Calculated properties

| compound | symmetry | theory | result | lab value |
|---|---|---|---|---|
| Heusler AlTiRu$_{2}$ | Fm$\bar{3}$m | r²SCAN | hull distance 0.0 meV/atom; energy of cohesion 6.05 eV atom⁻¹; Fermi-level density of states 0.88 per eV per atom; band value of the electronic specific heat coefficient 8.24 mJ/(mol K²); crystal density 8.30 g/cm^3 | - |
| ScCo4Cu | F-43m | r²SCAN | hull distance 71 meV/atom; energy of cohesion 4.55 eV atom⁻¹; Fermi-level density of states 0.74 per eV per atom; band value of the electronic specific heat coefficient 10.38 mJ/(mol K²); crystal density 7.52 g/cm^3 | - |
| Pa4VO10 | R-3m | r²SCAN | hull distance 66 meV/atom; energy of cohesion 7.50 eV atom⁻¹; Fermi-level density of states 0.60 per eV per atom; band value of the electronic specific heat coefficient 21.1 mJ/(mol K²); crystal density 9.91 g/cm^3; ΔH$_{f}$ (incl. SOC) -3.615 eV atom⁻¹ | - |
| Pd$_{4}$Li$_{3}$As | I4/mmm | r²SCAN | hull distance 38 meV/atom; energy of cohesion 3.50 eV atom⁻¹; Fermi-level density of states 0.32 per eV per atom; band value of the electronic specific heat coefficient 6.00 mJ/(mol K²); crystal density 8.09 g/cm^3 | - |
| NbTi$_{3}$C$_{2}$ | R$\bar{3}$m | r²SCAN | hull distance 79 meV/atom; energy of cohesion 6.63 eV atom⁻¹; Fermi-level density of states 0.74 per eV per atom; band value of the electronic specific heat coefficient 10.44 mJ/(mol K²); crystal density 5.36 g/cm^3 | - |
| Au$_{4}$Sr$_{3}$As$_{2}$ | C2/m | r2SCAN+rVV10 | hull distance 25 meV/atom; energy of cohesion 3.95 eV atom⁻¹; Fermi-level density of states 0.19 per eV per atom; band value of the electronic specific heat coefficient 3.96 mJ/(mol K²); crystal density 9.04 g/cm^3; ΔH$_{f}$ (incl. SOC) -0.929 eV atom⁻¹ | - |
| Co$_{3}$YP$_{2}$ | C2/m | r²SCAN | hull distance 44 meV/atom; energy of cohesion 5.03 eV atom⁻¹; Fermi-level density of states 0.37 per eV per atom; band value of the electronic specific heat coefficient 5.22 mJ/(mol K²); crystal density 7.04 g/cm^3 | - |
| Cd$_{3}$Zr$_{5}$ | P4/mmm | r²SCAN | hull distance 0.0 meV/atom; energy of cohesion 4.09 eV atom⁻¹; Fermi-level density of states 0.80 per eV per atom; band value of the electronic specific heat coefficient 15.12 mJ/(mol K²); crystal density 7.45 g/cm^3 | - |
| CaIrSi3 | I4mm | r²SCAN | hull distance 0.0 meV/atom; energy of cohesion 5.31 eV atom⁻¹; Fermi-level density of states 0.37 per eV per atom; band value of the electronic specific heat coefficient 4.35 mJ/(mol K²); crystal density 6.08 g/cm^3; ΔH$_{f}$ (incl. SOC) -0.661 eV atom⁻¹ | Sommerfeld coefficient 6.6 mJ/(mol K²) (from 0.35 to 5 K, by heat capacity, on single crystals) |
| Ga$_{3}$Co$_{4}$Sc | P4/mmm | r²SCAN | hull distance 35 meV/atom; energy of cohesion 4.21 eV atom⁻¹; Fermi-level density of states 0.32 per eV per atom; band value of the electronic specific heat coefficient 6.08 mJ/(mol K²); crystal density 8.15 g/cm^3 | - |
| PtYGeSi | Cmcm | r²SCAN | hull distance 0.0 meV/atom; energy of cohesion 5.60 eV atom⁻¹; Fermi-level density of states 0.26 per eV per atom; band value of the electronic specific heat coefficient 2.44 mJ/(mol K²); crystal density 8.50 g/cm^3; ΔH$_{f}$ (incl. SOC) -1.006 eV atom⁻¹ | - |
| Al$_{8}$Sc$_{3}$La | P3m1 | r²SCAN | hull distance 46 meV/atom; energy of cohesion 4.22 eV atom⁻¹; Fermi-level density of states 0.56 per eV per atom; band value of the electronic specific heat coefficient 15.8 mJ/(mol K²); crystal density 3.53 g/cm^3 | - |